[hybrid DFT (HSE06)] Mg6SeSTe4 (C2/m): calculated band gap E_g = 1.13 eV
[DFT (PBEsol)] orthorhombic scandium monosilicide (Pnma, No. 62), (0 0 1) facet, film thickness 7.9 Å: calculated band gap E_g = 0.00 eV [observed: bulk ScSi (Cmcm): band gap = 0 eV (metallic, no gap)]
[hybrid DFT (HSE06)] monoclinic Ag₂CdSnSTe₃ (Cm, No. 8), -2% uniaxial deformation along [010]: calculated band gap E_g = 0.40 eV
[vdW-DF3-opt2] alpha-tellurium dioxide: calculated band gap E_g = 2.86 eV [observed: optical gap = 3.75 eV (α)]
[rev-vdW-DF2] tungstenite (tungsten disulfide) (P6₃/mmc, No. 194), +2% (0001) biaxial strain, out-of-plane dimension fixed: calculated band gap E_g = 0.87 eV [observed: unstrained WS2 (2H, P63/mmc): band gap = 1.3 eV (indirect)]
[hybrid DFT (HSE06)] tetragonal K₂FeP₂O₇ (P4̄2₁m, No. 113): calculated band gap E_g = 4.26 eV
[M06-SX] hexagonal zinc sulphide, [112̄0] axis strained by +2.4%, remaining dimensions unchanged: calculated band gap E_g = 3.44 eV [observed: unstrained ZnS (2H, P63mc): band gap = 3.91 eV (2 K, gap at Gamma)]
[DFT (r2SCAN)] Bi6Zn2Ru8O27 (C2): calculated band gap E_g = 0.00 eV
[hybrid DFT (HSE06)] tetragonal Y₂MgSnC (P4/mmm, No. 123): calculated band gap E_g = 0.00 eV
[DFT (PBEsol)] rhombohedral Mn₃Ge₄S₃Se₄ (R3m, No. 160) (remark: not the ground state): calculated band gap E_g = 0.00 eV
[HSE06+D3] triclinic C₄H₆Cl₁₀Ge₄ (P1̄, No. 2), -1% uniaxial deformation along [010]: calculated band gap E_g = 5.35 eV
[hybrid DFT (HSE06)] monoclinic Bi₃AsSe₃ (P2₁/m, No. 11) (remark: without spin-orbit coupling): calculated band gap E_g = 0.68 eV
[hybrid DFT (HSE06)] Co2ZnSn (Fm-3m), +2.4% biaxial strain in the (110) plane: calculated band gap E_g = 0.00 eV
[hybrid DFT (HSE06)] AgMg2InSe4 (I-42m): calculated band gap E_g = 2.21 eV
[DFT (PBEsol)] SnO2 (Pbca), +1.5% biaxial strain in the (001) plane: calculated band gap E_g = 0.61 eV [observed: unstrained SnO2 (phase not stated): band gap = 3.6 eV (bulk, approximate)]
[hybrid DFT (HSE06)] orthorhombic Na₂GeOSe₂ (Cmc2₁, No. 36): calculated band gap E_g = 2.75 eV
[hybrid DFT (HSE06)] tetragonal Ti₃Sb (I4/mcm, No. 140), (1 0 0) facet, film thickness 10.4 Å: calculated band gap E_g = 0.00 eV [observed: bulk Ti3Sb (A15, Pm-3n): band gap = 0 eV (a metal, no gap)]
[HISS] orthorhombic SrPdNi (Imma, No. 74): calculated band gap E_g = 0.00 eV
[DFT (r2SCAN)] Heusler SmAu₂In (remark: 4f levels left out): calculated band gap E_g = 0.00 eV
[hybrid DFT (HSE06)] Zn24Se6S17 (I-4m2): calculated band gap E_g = 2.42 eV
[GW (G0W0@HSE06)] trigonal GST: calculated band gap E_g = 0.63 eV [observed: optical gap = 0.5 eV (hexagonal)]
[DFT (PBEsol)] tetragonal NbPd₂Zn₃ (P4mm, No. 99): calculated band gap E_g = 0.00 eV
[hybrid DFT (HSE06)] trigonal CsRb₂Sb₂Br₉ (P3̄m1, No. 164): calculated band gap E_g = 2.33 eV
[mBJ] rock-salt barium oxide, geometry optimized with r2SCAN: calculated band gap E_g = 3.45 eV [observed: band gap = 4.2 eV (single crystal)]
[hybrid DFT (HSE06)] rhombohedral GaCrV₂O₆ (R3, No. 146): calculated band gap E_g = 2.61 eV
[DFT (r2SCAN)] MnGeN2 (Pna21): calculated band gap E_g = 1.63 eV [observed: band gap = 2.5 eV (powder, diffuse reflectance)]
[hybrid DFT (HSE06)] C9H13FN6O3 (P-1): calculated band gap E_g = 4.05 eV
[r²SCAN+SOC] WRu3 (Cmmm), on the lattice of WMo3: calculated band gap E_g = 0.00 eV
[DFT (PBEsol)] LiAgHgSiS4 (Pc): calculated band gap E_g = 1.28 eV
[hybrid DFT (HSE06)] orthorhombic NpSeBr (Pmmn, No. 59): calculated band gap E_g = 2.38 eV
[DFT (r2SCAN)] tetragonal TiNi₂Rh (P4/mmm, No. 123): calculated band gap E_g = 0.00 eV
[hybrid DFT (HSE06)] orthorhombic CdGaSbTe (Pmn2₁, No. 31): calculated band gap E_g = 1.05 eV